First-principles data

1. Co(OH)₂ (C2/m, no. 12): r²SCAN+U+rVV10 energy above the convex hull 12 meV/atom, mass per unit volume 3.79 g/cm³ [observed: Co(OH)2 (β, C6 type, P-3m1): density 3.81 g/cm³]
2. Sc2Se3 (R-3), at 300 K: r²SCAN cubic force at classical thermal amplitudes (% of harmonic) 18, four-phonon percentage of the total scattering rate of heat-carrying phonons 4, percent of lattice heat conduction due to interband phonon tunneling 4
3. Li₇CaBi intermetallic (P3m1, no. 156), (0001)-oriented surface: RPBE RPBE ΔE_ads(*N) -2.10 eV
4. MnAs2S4 (C2/m), at 300 K: r²SCAN+rVV10 phonon frequency below which 50% of the heat is carried 44 1/cm, phonon frequency below which 90% of the heat is carried 144 1/cm
5. Ni3In (Pm-3m): r²SCAN theoretical VBM–CBM gap 0.00 eV [observed: Ni3In (P63/mmc): band gap 0 eV (a metal, no gap)]
6. LaNi₂P₄ (lanthanum nickel phosphide) (I4/mmm, no. 139): r²SCAN (remark: metallic, and in good metals electrons carry most of the heat) Pugh's ductility index (B/G) 2.26, P-wave velocity VP 6.11 km s⁻¹, S-wave velocity VS 3.22 km s⁻¹, average elastic wave velocity vm 3.61 km s⁻¹, Debye temperature 420 K, theoretical minimum κL 1.1 W/m-K
7. Ba2Zn2AsPO (Cm): r²SCAN dimensionless Fröhlich hole–LO-phonon coupling strength 1.4, Fröhlich α for electrons 1.1
8. CsCu₂Sc₃Te₆ (cesium copper scandium telluride) (C2/m, no. 12): r²SCAN+rVV10 shifted to the HSE06 gap long-wavelength refractive index 3.15, ε∞ 9.89, optical constant n at 589 nm 3.82, birefringence in the long-wavelength limit 0.170, refractive-index anisotropy at 589 nm 0.767, direct-transition absorption onset at α = 1 × 10⁴ cm⁻¹ 1.16 eV
9. Ti₄NiGaN₂ (titanium nickel gallium nitride) (P-6m2, no. 187): r²SCAN magnetization 0.018 T, spin polarization P at the Fermi energy 0.0 %
10. CaAg₃Zn₂ intermetallic (P6₃/mmc, no. 194): r²SCAN formation energy per atom -0.17 eV atom⁻¹
11. BaTa2Sb2O11 (Cm): MS-B86bl theoretical VBM–CBM gap 2.90 eV
12. YGa₂Sb (yttrium gallium antimonide) (P4/mmm, no. 123), substitutional bismuth on the antimony site (Bi_Sb), 1 out of 8: r²SCAN-L substitution energy 0.40 eV
13. CuPtSe₂ (copper platinum selenide) (P3m1, no. 156): r²SCAN+rVV10 theoretical VBM–CBM gap 0.00 eV
14. K₃Ge₂I₇ (I4/mmm, no. 139): r²SCAN+rVV10 mean K Bader volume 25.8 Å³, mean Ge Bader volume 18.2 Å³, mean I Bader volume 52.3 Å³
15. AuTi₂S₄ (gold titanium sulfide) (Fd-3m, no. 227): r²SCAN mean Ti spin magnetic moment including the spin polarization it induces 0.44 μB
16. defect chalcopyrite HgGa₂S₄: r²SCAN bandgap pressure coefficient αP 59.4 meV/GPa, theoretical derivative of the band gap with respect to ln V -2.58 eV, theoretical hydrostatic deformation potential of the lowest direct gap (dE/d ln V) -2.58 eV, bulk modulus −V(∂P/∂V) 43.4 GPa [observed: bulk modulus 48.4 GPa (powder, high-pressure XRD in methanol-ethanol)]
17. ZnSn₂Se₄ (zinc tin selenide) (C2, no. 5): r²SCAN+rVV10 and r²SCAN (remark: signs depend on the cell's orientation) piezoelectric constant e14 -0.14 C/m2, piezoelectric constant e16 -0.17 C/m2, piezoelectric constant e21 0.03 C/m2, piezoelectric constant e22 -0.30 C/m2, piezoelectric constant e23 0.07 C/m2, piezoelectric constant e25 -0.05 C/m2
18. NbPt₂Cu intermetallic (Pmmm, no. 47): r²SCAN mass per unit volume 15.23 g/cm³, average nearest-neighbour interatomic distance 2.717 Å, length of lattice vector a 2.805 Å, b 3.818 Å, unit-cell parameter c 5.566 Å, average of the 12 shortest interatomic distances from the Nb site 2.779 Å
19. Y₃Rh₂PdSn₃ intermetallic (P-62m, no. 189): r²SCAN (remark: metallic, and in good metals electrons carry most of the heat) electronic part of the thermal conductivity at 300 K derived from the electrical resistivity via the W–F law 23 W/m-K, Pugh's ductility index (B/G) 2.47, P-wave velocity VP 4.56 km s⁻¹, S-wave velocity VS 2.34 km s⁻¹, average elastic wave velocity vm 2.62 km s⁻¹, Debye temperature 282 K, theoretical minimum κL 0.67 W/m-K
20. Ni3Si0.25Ge0.75 (Pm-3m), random alloy: r²SCAN formation energy per atom -0.29 eV atom⁻¹
21. HfPt₆Zn intermetallic (P4/mmm, no. 123): r²SCAN intraband plasma frequency 4.49 eV, rms Fermi velocity ⟨v_F²⟩^(1/2) 4.22 ×10⁵ m/s, product of resistivity and mean free path 11.6 ×10⁻¹⁶ Ω m², minimum plasma energy ħω_p 4.16 eV, ħω_p (max) 4.64 eV, resistivity–mean free path product along the best axis 11.1 ×10⁻¹⁶ Ω m²
22. Sc3HfIr2 (Pmc21): r²SCAN mean Sc Bader volume 11.6 Å³, mean Hf Bader volume 16.3 Å³, mean Ir Bader volume 33.9 Å³
23. ZnAl₁₀O₁₆ (zinc aluminum oxide) (R3m, no. 160), interstitial hydrogen (Hᵢ), growth conditions most conducive to defect formation: r²SCAN with HSE06 band edges (remark: further charges may be stable) E_form (EF at midgap) 0.63 eV
24. YAu₂Ga intermetallic (P6₃/mmc, no. 194), (10-10)-oriented surface, YAu₂-terminated, with YAu₂ beneath: r²SCAN electron work function 3.70 eV